First-principles data

Formula  Symmetry  System  experimental value  Method  Remark  Result
Y3AgIn5  P-62m  -  -  r2SCAN meta-GGA  -  resistivity–mean free path product along the worst axis 26.1 ×10⁻¹⁶ Ω m²
Mg8Mn3O11  R-3m, No. 166  -  -  r²SCAN+U  -  average Mg Bader charge 1.75 e; average Mn Bader charge 1.47 e; average O Bader charge -1.67 e
Ca2AlTaO6  P2_1/c, No. 14  at the r2SCAN+rVV10 geometry  -  r2SCAN meta-GGA  of the electrons alone, at long wavelengths  index of refraction (n) 2.00; optical birefringence 0.0145
PdPtSn  P6_3/mmc, No. 194  -  -  r2SCAN meta-GGA  -  CIE 1976 lightness 76; CIE a* 2; b* 4; CIE 1976 a,b chroma 4
tantalum oxytrifluoride  P4_2/mnm, No. 136  -  -  r²SCAN+rVV10  -  ⟨V_Bader⟩(Ta) 9.1 Å^3; ⟨V_Bader⟩(O) 14.2 Å^3; ⟨V_Bader⟩(F) 14.2 Å^3
CaAl2Se2S2  Ama2, No. 40  -  -  AFQMC on cohesion (with the RPA's size correction)  -  cohesive energy from auxiliary-field quantum Monte Carlo 4.442 eV atom⁻¹; correlation fraction of the cohesive energy (E_coh^corr/E_coh) 32 %
(110) Hf2MnIr surface  P4/mmm, No. 123  9.0 Å thick layer  -  HSE06 hybrid DFT  -  spin polarization near the Fermi level -14.08 %; largest atomic spin magnetic moment 4.196 μB
Sc2TaFe  P4mm, No. 99  -  -  r²SCAN with spin–orbit coupling  -  local orbital moment on Fe for spin quantisation along the c axis 0.020 μB; m_L(Fe) with spins along the a direction 0.036 μB
ZrTaW2C4  P21/m  (100) surface, 11.9 Å film  -  r²SCAN+SOC  -  E_vac − E_F 4.82 eV
Y3AgAl2  P4/mmm, No. 123  -  -  r2SCAN meta-GGA  -  Re(ε) at 633 nm 1.2; imaginary part of the dielectric function at 633 nm 25
Au4InBi  F-43m, No. 216  -  -  r2SCAN meta-GGA  -  atomic volume 20.9 Å³ per atom
Ti2AlN  R-3m, No. 166  -  -  r2SCAN meta-GGA  -  atomic volume 13.2 Å³ per atom
Cu3Sb2  Ibam  -  -  r2SCAN meta-GGA  -  resistivity–mean free path product along the worst axis 12.7 ×10⁻¹⁶ Ω m²
PbUCl6  P-31c, No. 163  -  -  HSE06 hybrid DFT  -  calculated bandgap 3.05 eV
Tl3AsS3  R3m  -  -  r²SCAN+rVV10 and r²SCAN  signs depend on the cell's orientation  d15 36.1 pC/N; d22 -5.8 pC/N; d31 -5.1 pC/N; d33 24.4 pC/N
BaAcGa3O7  Cmm2, No. 35  -  -  r2SCAN meta-GGA  -  atomic volume 15.5 Å³ per atom
CuCo3(PO4)4  Pm, No. 6  -  -  r²SCAN+U  -  energy above hull (E_hull) 96 meV/atom; mass density 3.79 g/cm^3
CaGe2As2  R-3m, No. 166  2D sheet, 3 monolayers  -  rVV10  -  energy of cleavage 0.77 J m⁻²
CaMoSiO5  C2/c, No. 15  Bi_{Si} center, substituted fraction x = 1/4  -  GGA-PBEsol  -  substitution energy 6.09 eV
ThMgZn  P-62m  -  -  r2SCAN meta-GGA  -  ΔE_f -0.19 eV atom⁻¹
SrZnO2  P3121  -  SrZnO2 (Pnma): volume = 13.90 Å³/atom (diffraction)  vdW-DF-cx  -  atomic volume 15.1 Å³ per atom
CNAS (Ca3Al3NbSi2O14)  -  calcium diffusion via vacancies, ion charge: 2, path: the easiest  -  r²SCAN on a learned potential's paths  -  diffusion energy barrier 1.79 eV
BaSrSb4  Pm  1 + 1 superlattice  -  r2SCAN meta-GGA  -  ΔE_f -0.85 eV atom⁻¹
MgCd5Se4Te2  P31m, No. 157  -  -  GGA-PBEsol  -  wavenumber of the lowest-lying optical phonon at the Brillouin zone centre (negative if imaginary) 32.03 cm-1
AuRuF6  R-3, No. 148  -  -  r2SCAN meta-GGA  -  energy above hull (E_hull) 46 meV/atom; crystal binding energy relative to isolated atoms 3.48 eV atom⁻¹; mass density 5.89 g/cm^3; SOC-corrected formation energy -1.592 eV atom⁻¹
Nb5Bi4  I4/m  -  -  r2SCAN meta-GGA  -  N(E_F) 0.49 per eV per atom
Ca2Pd3Ga4Si  P-4m2, No. 115  -  -  r2SCAN meta-GGA  -  Re(ε) at 633 nm -9.5; imaginary part of the dielectric function at 633 nm 12
CaNi2(P2O7)2  P1, No. 1  -  -  r²SCAN+U  -  elastic constant C11 164 GPa; elastic constant C12 40.2 GPa; elastic constant C13 44.7 GPa; elastic constant C22 162 GPa; elastic constant C23 31.8 GPa; elastic constant C33 89.7 GPa
Sc10As3P3  P-62m, No. 189  -  -  r2SCAN meta-GGA  -  n(Sc 3d) per atom summed over filled states 2.0; centre of gravity of the occupied Sc 3d states with respect to the Fermi energy -2.03 eV; n(As 4s) per atom summed over filled states 1.5; centre of gravity of the occupied As 4s states with respect to the Fermi energy -11.85 eV; n(As 4p) per atom summed over filled states 4.0; centre of gravity of the occupied As 4p states with respect to the Fermi energy -3.84 eV
AgAu3S2  R-3m, No. 166  -  -  r²SCAN+rVV10  -  shear modulus of elasticity 7.1 GPa; Young's modulus 20.2 GPa; Poisson coefficient 0.43; mass density 9.31 g/cm^3; bulk modulus 33.5 GPa; universal anisotropic index 8.7
ZrNb2C3  Immm  (010) surface, 6.8 Å film  -  HSE06 hybrid DFT  -  calculated bandgap 0.00 eV
Ni2MnGe  P4/mmm, No. 123  -  -  r2SCAN meta-GGA  -  n(Ni 3d) per atom summed over filled states 8.9; centre of gravity of the occupied Ni 3d states with respect to the Fermi energy -2.42 eV; n(Mn 3d) per atom summed over filled states 5.6; centre of gravity of the occupied Mn 3d states with respect to the Fermi energy -3.19 eV; n(Ge 4s) per atom summed over filled states 1.5; centre of gravity of the occupied Ge 4s states with respect to the Fermi energy -9.88 eV